[r2SCAN] NaYGeO4 (Pnma): volume per atom = 14 Å³ per atom
[PBE] monoclinic sodium tetrachloroberyllate (No. 11): volume per atom = 24 Å³ per atom
[LDA] 2H-silver gallium oxide (remark: doubtful): hole effective mass (harmonic mean over directions) = 1.300 m_e
[r2SCAN] tetragonal B2FeIr4Sc2Ti (No. 127) (remark: the magnetic order is undecided): maximum on-site magnetic moment = 0.45 μ_B, magnetisation μ0M = 0.00 T, magnitude of the spin polarization at the Fermi level = 0.0 %, ferromagnetic stabilization energy relative to the lowest competing magnetic order = 0.0 meV per magnetic atom
[r2SCAN] tetragonal H4MgP2 (No. 119): total magnetic moment per atom = 0.0 μ_B/atom
[r2SCAN] trigonal ordered Cd0.5Hg0.5Te (No. 156): lowest optical phonon frequency at Γ (imaginary shown as negative) = 21.99 1/cm
[HSE06] ZrICl (C2/m): theoretical VBM–CBM gap = 1.1 eV
[r2SCAN] AuBe5-type Cu5Lu: enthalpy of formation = -0.2 eV/atom; vs observed: formation enthalpy = -113 kJ/mol (by direct synthesis calorimetry)
[r2SCAN+U+rVV10] ilmenite-type sodium manganese trichloride (remark: the magnetic order is undecided): maximum on-site magnetic moment = 4.49 μ_B, magnetisation μ0M = 0.00 T, ferromagnetic stabilization energy relative to the lowest competing magnetic order = 0.0 meV per magnetic atom
[MACE-MPA-0+D3(BJ) (machine-learned potential)] MgSiO3 (R-3c): GH = 57.46 GPa, modulus of elasticity (Hill average) = 146.2 GPa, elastic constant C11 = 258.5 GPa, elastic constant C12 = 92.75 GPa, elastic constant C13 = 37.87 GPa, elastic constant C33 = 156.6 GPa; vs observed: MgSiO3 (bridgmanite (perovskite)): shear modulus = 175 GPa (polycrystal, 298 K, Brillouin scattering); MgSiO3 (phase not stated): Young's modulus = 90 GPa (ceramic)
[PBE0] Ca2(CN2)F2 (P21/m): total magnetic moment per atom = 0.0 μ_B/atom
[PBE+D3(BJ)] Ga2TeSe (R3m), sheet, 2 layers: cleavage energy Ecl = 0.3 J m-2
[PBEsol+DMFT at 600 K with a fixed double counting] hexagonal Ni2SbZr (No. 194): percentage of magnetic-ion-derived states at the poorer edge of the DMFT gap Eg, reported as 0 if Eg is zero or set by a wide band = 0.0 %
[PBEsol] diamond cubic tin, +3% equibiaxial strain in (001): density of states within about 0.2 eV of the Fermi energy = 0.097 states/eV per atom, GH = 20.84 GPa, modulus of elasticity (Hill average) = 52.59 GPa, strain-induced change in total energy = 10.07 meV per atom, mean in-plane stress (negative in compression) = 1.659 GPa, Poisson's ratio νH in the Hill approximation = 0.262; vs observed: unstrained Sn (I41/amd): shear modulus = 18.4 GPa (cast); unstrained Sn (tetragonal, I41/amd): Poisson's ratio = 0.33 (298 K); unstrained Sn (β, I41/amd): Young's modulus = 49.9 GPa (293 K)
[r2SCAN+rVV10] hexagonal BiHgK (No. 194), (0001) facet, another cut of the same face: specific surface energy = 0.6 J m-2
[PBEsol on HSE06 bands + SOC] wurtzite boron phosphide (remark: doubtful): directionally averaged electron mobility at 300 K = 3414 cm²/(V s), electron mobility (⊥ c, 300 K) = 2717 cm²/(V s), electron mobility μe in the c direction at 300 K = 4809 cm²/(V s), longitudinal electron mobility (parallel to stress, 300 K) = 4809 cm²/(V s), average electron mobility perpendicular to the stress at 300 K = 2717 cm²/(V s), μh (300 K, directional average) = 1958 cm²/(V s); vs observed: BP (F-43m): electron mobility = 120 cm²/(V s) (300 K, drift mobility, purest material); BP (zincblende, F-43m): electron mobility = 120 cm²/(V s), electron mobility = 40 cm²/(V s) (300 K, approximate), hole mobility = 500 cm²/(V s) (300 K, heavy holes)
[r2SCAN, from the Fermi surface] orthorhombic AlLaSi5Sr5 (No. 38): average plasma frequency = 1.60 eV
[PBE] CsCl-type AgCd: elastic constant C44 = 47.33 GPa, Poisson's ratio νH in the Hill approximation = 0.390
[r2SCAN] Be(OH)F (Cc): volume per atom = 9 Å³ per atom
[PBEsol] rock-salt CaO (Fm-3m), -1.5% uniaxial strain along [001]: volume per atom = 13 Å³ per atom; vs observed: unstrained CaO (Fm-3m): volume = 13.92 Å³/atom (298 K, diffraction)
[r2SCAN] cubic CoNbO6Sr2 (No. 225): total magnetic moment per atom = 0.0 μ_B/atom
[HSE06] orthorhombic AuCl3IRb2 (No. 65): theoretical VBM–CBM gap = 0.9 eV
[r2SCAN] tetragonal Al2Ge2KRb (No. 99): volume per atom = 27 Å³ per atom
[LDA] cubic Au2InZr (No. 225), constrained to the ZrCu2In lattice: theoretical VBM–CBM gap = 0.0 eV